* rocksalt SrO in #225: r2SCAN scattering efficiency of the strongest Raman line 0 ×10⁻⁹ per cm per sr, combined scattering efficiency of all Raman-active modes 0 ×10⁻⁹ per cm per sr, average electronic permittivity εel 3.52 [measured: electronic permittivity = 3.46]
* beta1-NiZn: r2SCAN scattering efficiency of the strongest Raman line 0 ×10⁻⁹ per cm per sr, combined scattering efficiency of all Raman-active modes 0 ×10⁻⁹ per cm per sr
* L10 NiPt in P4/mmm: r2SCAN scattering efficiency of the strongest Raman line 0 ×10⁻⁹ per cm per sr, combined scattering efficiency of all Raman-active modes 0 ×10⁻⁹ per cm per sr